Calculations on MnCr2O8 (space group P-3) with r2SCAN+rVV10 yield a V/N of 12.9 Å^3/atom.
Calculations on perovskite lanthanum indate with r²SCAN yield a V/N of 14.1 Å^3/atom. When it is measured, the volume is 13.97 Å³/atom (295 K, diffraction).
With r2SCAN+D3(BJ), we obtain for half-Heusler lithium zinc phosphide a V/N of 15.1 Å^3/atom. Measurements on it find a volume of 16.08 Å³/atom (diffraction).
With r²SCAN, we obtain for Ta2AlC MAX phase (space group P6_3/mmc) a V/N of 14.3 Å^3/atom.
With r2SCAN+rVV10, we obtain for AGGS (AgGaGeS4) (space group I-4) a V/N of 22.2 Å^3/atom.
Calculations on NbVIr6 (space group Fm-3m) with PET-OMAD-S (machine-learned potential) yield a V/N of 14.1 Å^3/atom.
With PET-OMAD-S (machine-learned potential), we obtain for hcp Cd (space group P63/mmc) a V/N of 21.0 Å^3/atom. As measured, it has a volume of 21.59 Å³/atom (diffraction).
Calculations on LiTe2 (space group Pa-3) with PBE yield a V/N of 27.9 Å^3/atom.
Calculations on potassium molybdate (K2MoO4) (space group I-42d) with r²SCAN yield a V/N of 22.1 Å^3/atom. When K2MoO4 (C2/m) is measured, the volume is 18.21 Å³/atom (diffraction).
Calculations on TiNiAs (space group P4/nmm) with r²SCAN yield a V/N of 13.8 Å^3/atom.
With HSE06, we obtain for CuMgN (space group I4/mmm) a V/N of 13.1 Å^3/atom.
Calculations on lithium manganese(III) oxide (LiMnO2) (space group P2_1/c) with r2SCAN+U+rVV10 yield a V/N of 8.8 Å^3/atom. Experimentally, LiMnO2 (Pmmn) has a volume of 9.23 Å³/atom (diffraction).